We ran DFT-r2SCAN on Rb2PtH4 (P42/mnm) and found that its Rb phonon band center is 71 cm⁻¹, its Pt phonon band center is 78 cm⁻¹ and its H phonon band center is 1079 cm⁻¹.

When SmCoC2 (Cc) is calculated with DFT-r2SCAN, the ρλ figure of merit along the worst transport axis is 226 ×10⁻¹⁶ Ω m².

When Co$_2$NiS$_4$ (No. 227) is calculated with DFT-r2SCAN, the unscreened plasma frequency is 2.7 eV, the Fermi velocity v$_F$ (rms) is 0.30 ×10⁶ m/s, the DOS at E$_F$ summed over both spin channels is 0.47 per eV per atom, the λ$_{ep}$ is 0.34, the electron-phonon coupling parameter for transport is 0.34 and the λ$_{tr}$-weighted median phonon energy is 29 meV.

We ran DFT-r2SCAN on amorphous Si57Sr22Zr15Al6 oxide (remark: a learned potential made the glass) and found that its static relative permittivity is 8.269.

We ran DFT-r2SCAN on PbPuH$_2$F$_8$ (No. 12) and found that its magnetic moment per atom is 0.33 μ_B/atom.

When BeKPO$_4$ (No. 33) is calculated with r²SCAN with the gap of HSE06, with independent particles, the highest principal refractive index n$_{max}$ (1310 nm) is 1.56.

When NiAg3Al (Cm) is calculated with DFT-PBEsol, the volume is 15.2 Å³ per atom.

When GaMg$_3$ (No. 194) is calculated with DFT-r2SCAN, the V$_{zz}$(Mg) is -0.31 ×10²¹ V/m², the EFG asymmetry (Mg) is 0.21, the Mg quadrupolar coupling magnitude is 1.51 MHz, the highest pure quadrupole resonance frequency of magnesium is 0.449 MHz, the V$_{zz}$(Ga) is -0.12 ×10²¹ V/m² and the EFG asymmetry (Ga) is 0.00.

When CrMg$_2$Br$_6$ (No. 12) is calculated with r²SCAN+U+rVV10, the Néel point is 8.6 K, the MFA critical temperature T$_c$ is 34 K, the Weiss temperature θ$_W$ is 31 K, the magnon energy bandwidth is 9.2 meV, the maximum magnon velocity v$_{max}$ is 0.42 km/s and the lowest magnon velocity is 0.11 km/s.

When Ti$_3$GeC$_2$ (No. 194) is calculated with LAK, the bulk modulus B is 184 GPa. Experiment gives it a bulk modulus of 197 GPa (powder, diamond-anvil X-ray diffraction).

When CoPSe (No. 14) is calculated with r²SCAN+SOC (remark: The undoped crystal's own electrons and holes change the coefficient by 10 μV/K or more up to 10¹⁹ per cm³ at 600 K and up to 10²⁰ at 900 K, and the second set's often at heavier doping and lower temperature too. Those values hang on the gap, and on giving electrons and holes the same relaxation time. r2SCAN usually makes a gap too narrow. HSE06 gives these bands a gap of 0.92 eV), the thermoelectric power of the undoped crystal along its lowest-resistivity direction at 300 K is 279 μV K⁻¹, the thermoelectric power of the undoped crystal along its lowest-resistivity direction at 600 K is 144 μV K⁻¹, the thermoelectric power of the undoped crystal along its lowest-resistivity direction at 900 K is 93 μV K⁻¹, the intrinsic S at T = 300 K along the principal axis with the second-largest σ is 386 μV K⁻¹, the intrinsic S at T = 600 K along the principal axis with the second-largest σ is 219 μV K⁻¹ and the intrinsic S at T = 900 K along the principal axis with the second-largest σ is 161 μV K⁻¹.

We ran HSE06+SOC on the AlGaN (6.25% Al)–In$_{0.125}$Al$_{0.5}$Ga$_{0.375}$N heterointerface (substrate: GaN(0001)) and found that its conduction band offset of In$_{0.125}$Al$_{0.5}$Ga$_{0.375}$N with respect to Al$_{0.0625}$Ga$_{0.9375}$N is 0.093 eV, its computed bandgap of Al$_{0.0625}$Ga$_{0.9375}$N is 3.346 eV and its computed bandgap of In$_{0.125}$Al$_{0.5}$Ga$_{0.375}$N is 3.509 eV.